DFT results

Task: estimate the r²SCAN result for SrZn$_{5}$ (P6/mmm, no. 191).
Answer: lowest zone-centre optic mode frequency (negative when imaginary) 93.73 cm^-1

Q: What does r2SCAN+rVV10 with HSE06 band edges give for P63/mmc MoS2(0001) on Fm-3m LiI(111)?
A: The valence-band edge of the film above that of the substrate is -0.283 eV and the conduction-band edge of the film above that of the substrate is -3.80 eV.

Task: estimate the r²SCAN result for HfTi3Mn2 (P4/mmm).
Answer: hafnium 5d occupation number per atom 3.3, E$_{F}$-referenced center of mass of the occupied Hf 5d partial DOS -1.43 eV, titanium 3d occupation number per atom 2.9, E$_{F}$-referenced center of mass of the occupied Ti 3d partial DOS -1.52 eV, manganese 3d occupation number per atom 5.8 and E$_{F}$-referenced center of mass of the occupied Mn 3d partial DOS -2.19 eV

Task: estimate the r2SCAN+rVV10 result for a CuAl(10$\bar{1}$)/titanium disilicide (001) (Fddd) junction.
Answer: work of separation W$_{sep}$ 2.82 J m⁻², minimum atom–atom distance between film and substrate 2.33 Å and contact potential difference Φ(film) − Φ(substrate) 0.845 eV

Q: What does r²SCAN give for Mn1 N4 Ni1 Ti2 (P4/mmm)?
A: The maximum atomic magnetic moment μ$_{max}$ is 3.31 μB, the saturation magnetisation μ_0M_s is 0.00 T and the magnitude of the spin polarization at the Fermi level is 0.00 %.

Task: estimate the HSE06 result for NbCo$_{3}$Al$_{2}$ (P4/mmm, no. 123).
Answer: DOS within ~0.4 eV of E$_{F}$ 0.357 states/eV per atom

Task: estimate the HSE06 result for Ba$_{8}$TiW$_{16}$O$_{51}$(TeO$_{3}$)$_{7}$ (Cm, no. 8).
Answer: computed electronic band gap E$_{g}$ with SOC included 4.05 eV

Task: estimate the r²SCAN result for SrAu$_{4}$Zn$_{6}$ (P$\bar{6}$m2, no. 187).
Answer: closest Au–Zn contact distance 2.59 Å and closest Sr–Au contact distance 3.31 Å

Q: What does r²SCAN give for NbNiB (Cmcm, no. 63)?
A: The absolute value of the nuclear quadrupole coupling constant of nickel is 9.31 MHz, the highest Ni NQR frequency is 4.66 MHz, the electric field gradient V$_{zz}$ at B is 0.09 ×10²¹ V/m², the EFG asymmetry parameter η at the B site is 0.14, the absolute value of the nuclear quadrupole coupling constant of boron is 0.085 MHz and the highest B NQR frequency is 0.043 MHz.

Q: What does r²SCAN give for Hf$_{6}$Rh$_{5}$Zn (Immm, no. 71)?
A: The free-carrier plasma frequency is 3.69 eV, the rms electron group velocity at E$_{F}$ is 3.57 ×10⁵ m/s, the product of resistivity and mean free path is 14.0 ×10⁻¹⁶ Ω m², the smallest principal plasma frequency is 3.05 eV, the maximum Drude plasma frequency is 4.17 eV and the ρλ product along the best axis is 10.8 ×10⁻¹⁶ Ω m².

Task: estimate the TPSS result for YNi$_{2}$Ga (R$\bar{3}$m, no. 166).
Answer: DOS within ~0.2 eV of E$_{F}$ 0.593 states/eV per atom and mean Fermi velocity ⟨v$_{F}$⟩ 4.964 10⁵ m/s

Q: What does r²SCAN give for Y5As2O10Br (C2/m)?
A: The absolute value of the nuclear quadrupole coupling constant of bromine is 74.4 MHz and the highest Br NQR frequency is 37.6 MHz.

Task: estimate the r²SCAN result for Nd$_{2}$O$_{2}$Se (neodymium oxyselenide) (P$\bar{3}$m1, no. 164).
Answer: volume per atom 19.6 A^3/atom
As measured, it has a volume of 19.12 Å³/atom (diffraction).

Task: estimate the HSE06 result for the (010) surface of Ca2ScGaTe5 (Cmc21) (ending in Te over Te, from the bulk band edges).
Answer: VBM depth below vacuum 5.73 eV

Q: What does r²SCAN give for LaAgAu$_{2}$Al$_{2}$ (P$\bar{3}$m1, no. 164)?
A: The electric field gradient V$_{zz}$ at La is -3.63 ×10²¹ V/m², the EFG asymmetry parameter η at the La site is 0.00, the absolute value of the nuclear quadrupole coupling constant of lanthanum is 18.1 MHz, the highest La NQR frequency is 3.87 MHz and the EFG asymmetry parameter η at the Ag site is 0.00.

Task: estimate the HSE06 result for Ni$_{3}$Co$_{2}$Te$_{8}$ (C2/m, no. 12).
Answer: max abs(m) in Ni atomic spheres 0.93 μB, max abs(m) in Co atomic spheres 0.90 μB and max abs(m) in Te atomic spheres 0.13 μB

Task: estimate the r2SCAN+rVV10 result for Sr(CF$_{4}$)$_{6}$(PF$_{6}$)$_{2}$ (R$\bar{3}$, no. 148).
Answer: ΔE$_{f}$ -2.39 eV/atom

Task: estimate the r²SCAN result for MoCrGaC (P$\bar{6}$m2, no. 187) (remark: metallic, and in good metals electrons carry most of the heat).
Answer: Pugh ratio (K/G) 1.72, longitudinal acoustic velocity 6.48 km s⁻¹, shear sound velocity 3.70 km s⁻¹, average sound velocity 4.12 km s⁻¹, Debye temperature 528 K and amorphous limit of the lattice thermal conductivity 1.4 W m-1 K-1

Task: estimate the r²SCAN result for Pd$_{2}$AgSb (P4/mmm, no. 123).
Answer: DOS within ~0.2 eV of E$_{F}$ 0.343 states/eV per atom and mean Fermi velocity ⟨v$_{F}$⟩ 7.402 10⁵ m/s

Q: What does OFR2 give for Mg$_{2}$Al (P2$_{1}$/m, no. 11)?
A: The ΔE$_{f}$ is 0.04 eV/atom.

Q: What does r²SCAN give for NiZn6 (Cmcm)?
A: The D(E$_{F}$) is 0.26 per eV per atom.

Task: estimate the RPBE result for Mg3Al2Si3O12 (Ia-3d).
Answer: ΔE$_{f}$ -2.63 eV/atom
Measurements on it find a formation enthalpy of -6298 kJ/mol (pyrope, 298 K).

Q: What does r2SCAN+rVV10 give for a dihafnium sulfide (10$\bar{1}$0)/tellurium(10$\bar{1}$0) junction, coincidence cell 2?
A: The minimum atom–atom distance between film and substrate is 2.72 Å and the interface dipole potential step ΔV is -0.615 eV.

Q: What does r²SCAN give for Y$_{2}$MgHfN (P4/mmm, no. 123)?
A: The Y 4d partial density of states at the Fermi level per eV per Y atom is 0.97, the Hf 5d partial density of states at the Fermi level per eV per Hf atom is 1.35 and the N 2p partial density of states at the Fermi level per eV per N atom is 0.063.